Simulation summary

Cu15Ta3Nb2S20 (P-42m) / r2SCAN meta-GGA / V_zz(Nb) -0.076 ×10²¹ V/m² / η_Q(Nb) 0.32 / abs(C_Q) for Nb 0.591 MHz / highest ν_NQR(Nb) 0.098 MHz
Bi2Te3-type In2Te3, uniaxial strain ε = -1.2% along [0001] / DFT-LDA / DOS within ~0.2 eV of E_F 0.315 states/eV per atom
Gd(SO4)F (Pnma) / r2SCAN meta-GGA / rms displacement of O along the a axis at 298 K 0.114 Å / square root of the b-axis mean-square displacement of O at 298 K 0.134 Å / root-mean-square displacement of oxygen along the c axis at 298 K 0.096 Å / rms displacement of F along the a axis at 298 K 0.080 Å / square root of the b-axis mean-square displacement of F at 298 K 0.196 Å / root-mean-square displacement of fluorine along the c axis at 298 K 0.103 Å
Sr2Pd3Sb2 (P21/c) / r2SCAN+rVV10 / abs(C_Q) for Sb 310 MHz / highest ν_NQR(Sb) 91.3 MHz
C4H16Cl2CuN4O8 (P-1) / r2SCAN+rVV10 / magnetic moment per atom 0.0 μB per atom
Ca2SnO4 (Imma) / r2SCAN meta-GGA / electron occupation of the 5s subshell per tin atom 0.7 / occupied Sn 5s band centre relative to the VBM -5.74 eV / electron occupation of the 5p subshell per tin atom 0.9 / occupied Sn 5p band centre relative to the VBM -3.24 eV / electron occupation of the 2p subshell per oxygen atom 5.2 / occupied O 2p band centre relative to the VBM -1.57 eV
Ta3Mo4 (R-3m) / r2SCAN meta-GGA / ε_1 at 633 nm -1.7 / imaginary part of the dielectric function at 633 nm 27
ZrSnO3 (R-3) / r2SCAN+rVV10 / average on-site harmonic force constant for zirconium 357 N/m / average on-site harmonic force constant for tin 159 N/m / average on-site harmonic force constant for oxygen 175 N/m
AgInTe2 (I-42d), on the r2SCAN+rVV10 structure / HISS / calculated E_g 1.3 eV [experiment: band gap 0.96 eV]
KRaBiO4 (I4mm) / r2SCAN meta-GGA / mean atoms-in-molecules (AIM) basin volume for K 19.5 Å³ / mean atoms-in-molecules (AIM) basin volume for Ra 28.5 Å³ / mean atoms-in-molecules (AIM) basin volume for Bi 12.5 Å³ / mean atoms-in-molecules (AIM) basin volume for O 15.9 Å³
zinc-blende GaN (F-43m) / DFT (PBEsol) / relative permittivity ε_r (electronic contribution, averaged over directions) 5.942 / directionally averaged long-wavelength refractive index 2.438 / extraordinary minus ordinary refractive index 0.000 [experiment: electronic permittivity 5.35 (zinc blende, single crystal, 300 K), refractive index 2.3 (zinc blende, infrared)]
MnCoGe (P3m1) / r2SCAN meta-GGA / Mn-projected ⟨ω_ph⟩ 185 1/cm / Co-projected ⟨ω_ph⟩ 184 1/cm / Ge-projected ⟨ω_ph⟩ 180 1/cm
rutile WO2 (P42/mnm) / r2SCAN meta-GGA / magnetic moment per atom 0.0 μB per atom
C11H11N5O5 (P-1) / r2SCAN+rVV10 / electron m* at 17° relative to the c axis 2.1 m₀ / m_e* (31° from a*) 11 m₀
La2CoFeSi4 (Amm2) / PET-OMat-S (machine-learned potential) / enthalpy of formation -0.7 eV atom⁻¹
Sr2Pd3PtGe4 (P-4m2) / r2SCAN meta-GGA / V_zz(Sr) 0.75 ×10²¹ V/m² / η_Q(Sr) 0.92 / abs(C_Q) for Sr 5.56 MHz / highest ν_NQR(Sr) 0.861 MHz
Li4GeO4 (Cmcm), C on O's site, site 8g at 0.2 0.54 0.25 / r2SCAN with HSE06 band edges (remark: further charges may be stable) / zero-phonon line for electron capture in charge state +2 3.73 eV / reorganisation energy λ for electron capture by a centre of charge +2 1.31 eV / average phonon energy ⟨ħω⟩ for electron trapping at a defect of charge +2 95 meV / lower bound to the Huang-Rhys S factor for electron capture at a centre in charge state +2 13.8 / classical ΔE_b for nonradiative electron capture at charge +2 1.11 eV / luminescence peak if a centre of charge +2 captures an electron radiatively 2.41 eV
Li3YPu2Te6 (C2/m) / r2SCAN+rVV10 / energy above the convex hull 5 meV/atom / cohesive energy 4.03 eV atom⁻¹ / crystal density 6.44 g/cm³ / formation energy per atom including spin-orbit coupling -1.369 eV atom⁻¹
BeHgGeSe4 (I-4) / HSE06 hybrid DFT / a-axis length 5.715 Å / cell length c 10.40 Å / crystal density 5.845 g/cm³ / average nearest-neighbour interatomic distance 2.327 Å
alpha-TiBr3 / r2SCAN+D3(BJ) / crystal density 4.254 g/cm³ / average nearest-neighbour interatomic distance 2.575 Å / a-axis length 6.465 Å / cell length c 18.61 Å / mean Ti–neighbor distance (6 nearest neighbors) 2.576 Å [experiment: density 4.4 g/cm³, a = 6.47, c = 18.65 Å (α, 298 K)]
NbW2 (P-3m1) / r2SCAN meta-GGA / interband contribution to ε_2 at 0.5 eV 35 / interband contribution to ε_2 at 0.75 eV 31 / interband contribution to ε_2 at 1 eV 29 / interband contribution to ε_2 at 1.25 eV 32 / interband contribution to ε_2 at 1.5 eV 29 / interband contribution to ε_2 at 2 eV 22
CrRhAu (P4/nmm) / r2SCAN meta-GGA (remark: not the ground state; doubtful) / calculated E_g 0.0 eV
La6Cu3Ni (Amm2) / r2SCAN meta-GGA / lowest ω_opt(Γ) (< 0 if imaginary) -32.57 1/cm
CaSnF6 (Fm-3m), Sn antisite on the Ca site (Sn_Ca), Δμ at the growth limit of lowest defect ΔH_f / r2SCAN with HSE06 band edges (remark: further charges may be stable) / formation energy (E_F = E_g/2) -0.16 eV
GeSe(100) [Pnma] on top of TiO2(100) [P42/mnm] / r2SCAN+rVV10 with HSE06 band edges / valence-band edge of GeSe above that of TiO2 2.99 eV / conduction-band edge of GeSe above that of TiO2 0.947 eV
W3Mo4 (I4/mmm) / r2SCAN meta-GGA / CIE 1976 lightness 80 / colour parameter a* 2 / CIELAB b* 1 / CIE 1976 a,b chroma 2
Ba2Mn2O5 (Pbam) / r2SCAN+U / magnetic moment per atom 0.0 μB per atom
BiTaO4 (Pnc2), free holes / HSE06+SOC / maximum power factor divided by relaxation time at 300 K 19 ×10¹⁰ W/(m K² s) / maximum power factor divided by relaxation time at 600 K 30 ×10¹⁰ W/(m K² s) / maximum power factor divided by relaxation time at 900 K 33 ×10¹⁰ W/(m K² s)
AgZn5 (Cmmm), (001) plane strained biaxially by +1.2% / DFT (PBEsol) / V/N 14 A^3/atom
NaClF6 (R-3) / PBEsol+D3(BJ) / θ_D^el 203.1 K
β-Si3N4 (P63/m), C on Si's site next to O on N's site / HSE06 hybrid DFT (remark: some electrons of C_Si–O_N(-3) may be the host's own; C_Si–O_N(-7) can rearrange into a lower defect; the host may rearrange around C_Si–O_N(-7); C_Si–O_N(-7) may not be converged; some electrons of C_Si–O_N(-7) may be the host's own) / transition level (-3/-7) above E_v 5.55 eV / transition level (-3/-7) below E_c 0.22 eV
YAuO3 (Pbcm), electrons / HSE06+SOC / maximum power factor divided by relaxation time at 300 K 21 ×10¹⁰ W/(m K² s) / maximum power factor divided by relaxation time at 600 K 34 ×10¹⁰ W/(m K² s) / maximum power factor divided by relaxation time at 900 K 43 ×10¹⁰ W/(m K² s)